Computed values

1. tetragonal AuSn4 in I4_1/a: r²SCAN Im ε_inter at ħω = 0.5 eV 120, Im ε_inter at ħω = 0.75 eV 98, Im ε_inter at ħω = 1 eV 88, Im ε_inter at ħω = 1.25 eV 54, Im ε_inter at ħω = 1.5 eV 42, Im ε_inter at ħω = 2 eV 25
2. monoclinic Cs2I5Li2Na in C2/m: r2SCAN+rVV10 frequency of the highest phonon mode 316 cm⁻¹, ωLO,max at Γ 316 cm⁻¹, phonon band center 108 cm⁻¹, TD derived from the average phonon frequency 207 K, width of the largest phonon bandgap 111 cm⁻¹, zero-point energy 20.1 meV atom⁻¹
3. rhombohedral Au4NaSr2 in R-3m: r²SCAN spin polarization of the current (negative for minority spin) 0.00 %, minimum plasma frequency over all directions 3.75 eV, highest Drude plasma frequency along any direction 4.10 eV, ρλ 19.9 10⁻¹⁶ Ω m², minimum ρλ over the transport axes 19.2 10⁻¹⁶ Ω m², resistivity–mean free path product along the least favorable axis 21.6 10⁻¹⁶ Ω m²
4. perovskite KMgF3 in Pm-3m, interstitial H: HSE06 (remark: further charges may be stable) ε(+1/−1) − Ev 6.61 eV, Ec − ε(+1/−1) 3.00 eV
5. cubic Ba2InO6Zr in Fm-3m: r²SCAN Curie temperature 147 K, mean-field transition temperature TMF 181 K, paramagnetic Curie–Weiss temperature 181 K, bandwidth of spin-wave excitations 740 meV
6. monoclinic P2Ti5 in C2/c: r²SCAN Ti 3d partial density of states at the Fermi level per eV per Ti atom 0.93, P 3p partial density of states at the Fermi level per eV per P atom 0.074
7. Pnma SrZrO3(010) on P-4m2 AlInP2(100) [zincblende (110)], fit 4: r2SCAN+rVV10 work of separation (WoS) 1.36 J m-2, shortest nearest-neighbour distance across the interface 1.79 Å, interface dipole (ID) -2.35 eV
8. tetragonal Bi2EuIO4 in P4/mmm: r²SCAN frequency of the highest phonon mode 548 cm⁻¹, phonon band center 238 cm⁻¹, TD derived from the average phonon frequency 456 K, width of the largest phonon bandgap 25 cm⁻¹, zero-point energy 44.2 meV atom⁻¹, specific heat cv at 298 K 0.228 J g⁻¹ K⁻¹
9. tetragonal BaGeRhSn2 in I4mm: r²SCAN bulk elastic modulus 70 GPa
10. paracostibite (cobalt antimony sulfide): r2SCAN+rVV10 V/N 16.6 Å³ per atom; vs observed: volume = 16.90 Å³/atom (diffraction)
11. tetragonal GeO4Sn(110) slab in I4_1md, 9.2 Å film: rev-vdW-DF2 surface ionisation energy 8.21 eV
12. orthorhombic CdTe6Zn5 in Pmm2: PBEsol lowest Γ-point phonon frequency excluding acoustic modes (imaginary reported as negative) 33.04 cm⁻¹, κl,avg (300 K) 8.427 W/m-K, direction-averaged lattice contribution to the thermal conductivity at 300 K with every element isotopically pure 8.619 W/m-K
13. orthorhombic La2NiPtSi4 in Amm2: r²SCAN shear modulus μ 60.6 GPa, Young's modulus (Y) 154 GPa, Poisson's ratio 0.27, crystal density 7.07 g/cc, bulk modulus (K) 113 GPa, universal anisotropy 0.16
14. monoclinic C9H17NO6 in P2_1: r2SCAN+rVV10 EFG tensor eigenvalue Vzz for N 2.56 ×10²¹ V/m², asymmetry parameter η of the N EFG tensor 0.92, N NQCC (absolute value) 1.27 MHz, highest N NQR frequency 1.24 MHz
15. Sr2YTaO6 in P21/c, (10-1) surface, ending in O over O and O, from the bulk band edges: HSE06 surface ionisation energy 6.89 eV
16. tetragonal BaPa2Se5 in I4/mcm: r2SCAN+rVV10 site-projected magnetic moment of Pa 0.84 μ_B
17. trigonal Cl9Mn2PbTl3 in P-3m1: r2SCAN+U+rVV10 EFG tensor eigenvalue Vzz for Pb -9.20 ×10²¹ V/m², asymmetry parameter η of the Pb EFG tensor 0.00, EFG tensor eigenvalue Vzz for Mn 0.43 ×10²¹ V/m², asymmetry parameter η of the Mn EFG tensor 0.00, Mn NQCC (absolute value) 3.44 MHz, highest Mn NQR frequency 1.03 MHz
18. rhombohedral BaSiO3 (barium metasilicate) in R-3m, -4.5% uniaxial strain along [1-100]: r²SCAN V/N 11.6 Å³ per atom
19. monoclinic AgLiNpO5 in C2/c: r²SCAN heat of formation -1.92 eV per atom
20. tetragonal Al2BaMg2 in I4/mmm: r²SCAN Im ε_inter at ħω = 3 eV 15, Im ε_inter at ħω = 5 eV 2.8
21. Mg2HgZnTe4 in Cm: PBEsol avg. NN distance at the Hg site (4 neighbors) 2.807 Å
22. orthorhombic CuRaSe3Y in Cmcm: r2SCAN+rVV10 EFG tensor eigenvalue Vzz for Ra -5.78 ×10²¹ V/m², asymmetry parameter η of the Ra EFG tensor 0.89, EFG tensor eigenvalue Vzz for Y 1.43 ×10²¹ V/m², asymmetry parameter η of the Y EFG tensor 0.68, EFG tensor eigenvalue Vzz for Cu -0.96 ×10²¹ V/m², asymmetry parameter η of the Cu EFG tensor 0.36
23. cubic Ac2FeLiO6 in Fm-3m: r2SCAN+U electron effective mass m* 1.60 m_e
24. trigonal AsGeNa in P3m1: r²SCAN crystal density 4.023 g/cc, nearest-neighbor distance averaged over all atoms 2.690 Å, a-axis lattice constant 3.772 Å, cell parameter along the c axis 5.711 Å, avg. NN distance at the Na site (6 neighbors) 3.123 Å
25. monoclinic ReS6Se2Sn3 in Pm: MGGAC electronic density of states near the Fermi level (within about 0.4 eV) 0.193 states/eV per atom, degree of spin polarisation around EF 20.98 %, largest local magnetic moment (spin contribution) 1.560 μ_B
26. CuGaSi2 in C2/m: r²SCAN crystal density 4.53 g/cc, signed distance to the hull of all other phases (positive above) 63 meV atom⁻¹, cohesive energy Ec 4.01 eV per atom, electronic DOS g(EF) 0.17 per eV per atom
27. tetragonal AgPd3Sb4Sr2 in P-4m2: r²SCAN λ at the reflectance dip 490 nm, dip reflectance 21 %
28. cubic LiTl (110)/tetragonal CrO2 (110) junction: r2SCAN+rVV10 work of separation (WoS) 2.72 J m-2, shortest nearest-neighbour distance across the interface 1.86 Å, Φ(LiTl) − Φ(CrO2) -2.58 eV
29. trigonal Bi2CaZn2 in P-3m1: r2SCAN+rVV10 N(EF) with SOC 0.05 per eV per atom
30. triclinic Al17N3O21 in P1, N on the O site (N(O)), site 1a at 0.15 0.9 0.17, in the growth that favours it most: r2SCAN with HSE06 band edges (remark: further charges may be stable) formation energy at the VBM for charge state -1 3.62 eV
31. trigonal Cl6InTlZr in P-31c: r2SCAN+rVV10 calculated energy band gap 2.72 eV
32. Sc3C2 in R-3c: r²SCAN ρλ along the worst axis 36.6 ×10⁻¹⁶ Ω m², charge-current spin polarization Pj 33 %